Simulation summary

monoclinic RbCl$_2$ (space group C2/m, No. 12) by GGA-PBEsol → lowest optical-branch frequency at the BZ center (negative for an imaginary mode) 29.22 1/cm
Cu2RhI6 (space group R-3) by r2SCAN+D3(BJ) (remark: without LO-TO splitting) → ω$_{max}$(Γ) 207 1/cm
tetragonal CaTiPt (space group P4/nmm, No. 129) by r²SCAN → shortest Ti–Pt bond length 2.55 Å, shortest Ca–Pt bond length 3.18 Å
cubic Ni$_4$TiGeO$_8$ (space group F-43m, No. 216) by HSE → electronic part of the relative permittivity (ε$_{el}$) 4.41, optical index n 2.10, birefringence 0.000, below-gap reflectance 0.126, electronic part of the polarisability (α$_{el}$) 18.1 Å³ per formula unit
orthorhombic Rb$_2$PtS$_2$ (space group Immm, No. 71) by r2SCAN+rVV10 and r2SCAN → Fröhlich α (electrons) 2.28, polaronic binding energy of a conduction electron 43 meV, electron polaron mass 1.3 m_0, α$_h$ 2.77, E$_b$ (hole polaron) 54 meV, hole effective mass including the polaron correction 2.5 m_0
Cd(OH)2 (space group Cm) by r²SCAN → mean Cd Bader volume 14.8 Å3, mean O Bader volume 15.1 Å3, mean H Bader volume 2.5 Å3
orthorhombic Rb$_2$ZnTe$_2$ (space group Ibam, No. 72) by r2SCAN+rVV10 → E$_f$ -1.04 eV/atom
monoclinic Nb$_2$IrTe$_6$ (space group C2/m, No. 12) by r2SCAN+rVV10 → iridium 5d occupation number per atom 8.1, iridium 5d band centre (filled states only, Fermi level at zero) -2.76 eV, niobium 4d occupation number per atom 4.3, niobium 4d band centre (filled states only, Fermi level at zero) -2.12 eV, tellurium 5s occupation number per atom 1.8, tellurium 5s band centre (filled states only, Fermi level at zero) -11.31 eV
orthorhombic Nb$_3$Rh$_3$Pd$_2$ (space group Pmmm, No. 47) by r²SCAN → V$_{zz}$(Pd) 3.75 ×10²¹ V/m², Pd-site field-gradient asymmetry parameter 0.82, Pd quadrupolar coupling constant C$_Q$ (absolute value) 59.8 MHz, max. NQR freq. (Pd) 16.3 MHz
α-NiS by rev-vdW-DF2 → total magnetic moment per atom 0.00 μB/atom
cubic ZrNi$_4$Sb (space group F-43m, No. 216), -1.2% biaxial strain in the (001) plane by PBEsol+DMFT → long-time d-shell moment in the paramagnet (maximum over sites) 0.133 Bohr magnetons, largest instantaneous d-electron local moment 1.006 Bohr magnetons, ratio of the quasiparticle effective mass to the band mass 1.553
rutile GeO2 (space group P42/mnm), gap: G0W0, wavelength: 589, thickness: 500 by G0W0@r2SCAN → calculated G0W0 band gap to which the spectrum is shifted 4.50 eV [observed: band gap = 4.68 eV (rutile, 10 K, optical absorption)]
tetragonal Al$_3$N$_2$P (space group I-4m2, No. 119) by HSE → K$_0$ 154 GPa
orthorhombic Y$_3$Ni$_3$Zn$_8$ (space group Immm, No. 71) by r²SCAN → absorptive part of the interband relative permittivity at 0.5 eV 126, absorptive part of the interband relative permittivity at 0.75 eV 65, absorptive part of the interband relative permittivity at 1 eV 42, absorptive part of the interband relative permittivity at 1.25 eV 33, absorptive part of the interband relative permittivity at 1.5 eV 24, absorptive part of the interband relative permittivity at 2 eV 17
tetragonal YNiBC (space group P4/nmm, No. 129) by r²SCAN → energy of the highest-frequency phonon mode 140 meV
orthorhombic perovskite NaMnF$_3$ by r2SCAN+U → elastic tensor component C$_{44}$ 21.6 GPa, elastic tensor component C$_{55}$ 33.1 GPa, elastic tensor component C$_{66}$ 27.8 GPa
tetragonal KBr$_2$F$_{11}$ (space group I4/mcm, No. 140) by r²SCAN → electron effective mass m* 3.50 m_0
tetragonal MgGeSb$_2$ (space group I-42d, No. 122), Mg vacancy (VMg), in the growth that favours it most by r2SCAN+rVV10 with HSE06 band edges (remark: further charges may be stable) → formation energy with the Fermi level at midgap 0.91 eV
rhombohedral BaGeF$_6$(11-20) (space group R-3m, No. 166) by r2SCAN+rVV10 → surface IP 9.41 eV
orthorhombic Cu$_2$AlF$_6$ (space group Pnnm, No. 58) by r²SCAN → shear modulus of elasticity 19.1 GPa, E-modulus 51.0 GPa, Poisson ratio 0.33, density ρ 4.05 g/cm3, modulus of hydrostatic compression 42.8 GPa, universal elastic anisotropy index 1.6
TiSb3(PO4)6 (space group R3) by r2SCAN+U → V$_{zz}$(Ti) -1.20 ×10²¹ V/m², Ti-site field-gradient asymmetry parameter 0.00, Ti quadrupolar coupling constant C$_Q$ (absolute value) 7.17 MHz, max. NQR freq. (Ti) 1.54 MHz
tetragonal Rb$_2$TcIBr$_5$ (space group I4mm, No. 107) by r2SCAN+rVV10 → E$_f$ -1.24 eV/atom
trigonal SrCaAu$_2$P$_2$ (space group P-3m1, No. 164) by PET-OMAD-S (machine-learned potential) → lowest optical-branch frequency at the BZ center (negative for an imaginary mode) 58.81 1/cm
Mg2RuGa6 (space group P-3m1) by r²SCAN → volume-normalized absorption cross section of a small nanosphere in water (400–700 nm) 11 μm²/μm³, volume-normalized absorption cross section of a small nanosphere in water (700–1350 nm) 3.8 μm²/μm³
tetragonal Ca$_3$SnTe$_4$ (space group P4/mmm, No. 123), hole-type charge carriers by r2SCAN + spin-orbit coupling (remark: The undoped crystal's own electrons and holes change the coefficient by 10 μV/K or more up to 10¹⁸ per cm³ at 900 K, and the second set's often at heavier doping and lower temperature too. Those values hang on the gap, and on giving electrons and holes the same relaxation time. r2SCAN usually makes a gap too narrow. HSE06 gives these bands a gap of 0.86 eV) → maximum S²σ/τ at 300 K 9.0 ×10¹⁰ W/(m K² s), maximum S²σ/τ at 600 K 16 ×10¹⁰ W/(m K² s)
hexagonal SrNiO$_3$ (space group P6$_3$mc, No. 186) by GGA-PBEsol → lowest optical-branch frequency at the BZ center (negative for an imaginary mode) 87.12 1/cm, average electronic part of the relative permittivity 6.508, isotropically averaged refractive index n(λ → ∞) 2.551
ScF3 (space group P63/mmc) by BEEF-vdW → m$_h$* (harmonic average over directions) 2.429 m_0
trigonal HfZr$_2$Se$_6$ (space group P-3m1, No. 164) by r2SCAN+rVV10 → K/μ 1.43, longitudinal elastic wave velocity (v$_l$) 3.33 km/s, transverse sound velocity 2.01 km/s, mean acoustic wave velocity 2.22 km/s, Debye characteristic temperature 224 K, minimum lattice thermal conductivity κ$_{min}$ 0.47 W/m-K
rhombohedral Tl$_2$PbHgBr$_6$ (space group R3, No. 146) by r2SCAN+rVV10 → shortest Hg–Br bond length 2.76 Å, shortest Pb–Br bond length 2.95 Å, shortest Tl–Br bond length 3.29 Å
monoclinic Hf$_4$FeCuP$_2$ (space group Pm, No. 6) by r²SCAN → shear modulus of elasticity 94.4 GPa, E-modulus 236 GPa, Poisson ratio 0.25, density ρ 11.3 g/cm3, modulus of hydrostatic compression 158 GPa, universal elastic anisotropy index 0.45
triclinic GaSe$_2$ (space group P-1, No. 2) by r2SCAN+rVV10 → shear modulus of elasticity 14 GPa, E-modulus 35 GPa
Au4In3 (space group I4/mmm) by r²SCAN → DOS at E$_F$ 0.27 per eV per atom